{"compound": "PtCu₃", "space_group": "R3̄m, no. 166", "method": "EAM (force field)", "volume [Å³/atom]": 12}
{"compound": "Ca2ZrS2Se2", "space_group": "I4/mmm", "system": "at 1 GPa", "method": "PET-MAD-S 1.6 (machine-learned potential)", "volume [Å³/atom]": 26}
{"compound": "Sr₅C₂Te", "space_group": "Cm, no. 8", "method": "DFT-r2SCAN", "volume [Å³/atom]": 39}
{"compound": "NaYbP₂S₆", "space_group": "P1̄, no. 2", "method": "DFT-r2SCAN", "volume [Å³/atom]": 23}
{"compound": "HfNbF6", "space_group": "Fm-3m", "system": "+0.5% biaxial strain in the (111) plane", "method": "CHGNet 0.3.0 (machine-learned potential)", "volume [Å³/atom]": 19}
{"compound": "SrFeCoSi₂", "space_group": "I4̄m2, no. 119", "method": "PET-OMat-S (machine-learned potential)", "volume [Å³/atom]": 17}
{"compound": "YGa₃N₄", "space_group": "Pmn2₁, no. 31", "method": "DFT-r2SCAN", "volume [Å³/atom]": 13}
{"compound": "Mg4Sc3Si8O24", "space_group": "P2", "method": "DFT-r2SCAN", "volume [Å³/atom]": 11}
{"compound": "NaTl3Te2", "space_group": "C2/m", "method": "r²SCAN+rVV10", "volume [Å³/atom]": 36}
{"compound": "Ge2Sn3ZnO6", "space_group": "P4mm", "method": "rVV10", "volume [Å³/atom]": 17}
{"compound": "CsCu₂NiCl₈", "space_group": "P3̄, no. 147", "method": "r²SCAN+U+rVV10", "volume [Å³/atom]": 24}
{"compound": "NaBa₃PaO₆", "space_group": "R3̄c, no. 167", "method": "DFT-r2SCAN", "volume [Å³/atom]": 18}
{"compound": "Mo3Ru2Cu", "space_group": "P4/mmm", "method": "DFT-r2SCAN", "volume [Å³/atom]": 14}
{"compound": "MgZnPdF6", "space_group": "P-31c", "method": "DFT-r2SCAN", "volume [Å³/atom]": 12}
{"compound": "ilmenite-type ZnSnO₃", "system": "uniaxial strain ε = -3% along [0001]", "method": "DFT-r2SCAN", "volume [Å³/atom]": 11}
{"compound": "CdSe", "space_group": "P4₂/mnm, no. 136", "experimental value": "CdSe (P63mc): volume 28.05 Å³/atom (diffraction)", "method": "r²SCAN+rVV10", "volume [Å³/atom]": 30}
{"compound": "RbSrFe₃O₆", "space_group": "P2₁, no. 4", "method": "r²SCAN+U", "volume [Å³/atom]": 18}
{"compound": "LiCo₂Si", "space_group": "Fm3̄m, no. 225", "method": "DFT-r2SCAN", "volume [Å³/atom]": 10}
{"compound": "Sc₅Bi₂Sb₂", "space_group": "Cmce, no. 64", "method": "DFT-r2SCAN", "volume [Å³/atom]": 25}
{"compound": "Ag2ZnTiS4", "space_group": "I-4", "method": "r²SCAN+SOC", "volume [Å³/atom]": 22}
{"compound": "Sr₂AlTaO₆", "space_group": "P4/mmm, no. 123", "method": "DFT-r2SCAN", "volume [Å³/atom]": 12}
{"compound": "SrRuS₃", "space_group": "Pnma, no. 62", "method": "DFT-HSE06", "remark": "doubtful", "volume [Å³/atom]": 20}
{"compound": "Zn4PS2Br", "space_group": "I-42m", "method": "DFT-HSE06", "volume [Å³/atom]": 22}
{"compound": "HfTiMoPd", "space_group": "P4mm", "method": "optB88-vdW", "volume [Å³/atom]": 17}
{"compound": "(Mo₀.₇₃₈Nb₀.₂₆₂)₂C", "space_group": "P3̄1m, no. 162", "system": "random substitutional alloy", "method": "DFT-r2SCAN", "volume [Å³/atom]": 13}
{"compound": "Ba2SrAu3O6", "space_group": "C2/m", "method": "DFT-PBEsol", "volume [Å³/atom]": 21}
{"compound": "wurtzite HgSe", "space_group": "P63mc", "system": "no spin", "experimental value": "HgSe (F-43m): volume 28.07 Å³/atom (diffraction)", "method": "HSE06+D3", "volume [Å³/atom]": 28}
{"compound": "BaMg₅Hg₂", "space_group": "Immm, no. 71", "method": "DFT-r2SCAN", "volume [Å³/atom]": 26}
{"compound": "ScTiCu4ZnGa", "space_group": "P4/mmm", "method": "DFT-r2SCAN", "volume [Å³/atom]": 14}
{"compound": "B1 AlN", "system": "uniaxial strain ε = -2% along [110]", "experimental value": "unstrained AlN (P63mc): volume 10.43 Å³/atom (diffraction)", "method": "DFT-PBEsol", "volume [Å³/atom]": 8}
{"compound": "URuSn5", "space_group": "P4/mmm", "method": "GAM", "remark": "doubtful", "volume [Å³/atom]": 23}
{"compound": "Ca2Ir4InGe3", "space_group": "P-4m2", "system": "-2.4% uniaxial strain along [001]", "method": "HISS", "volume [Å³/atom]": 18}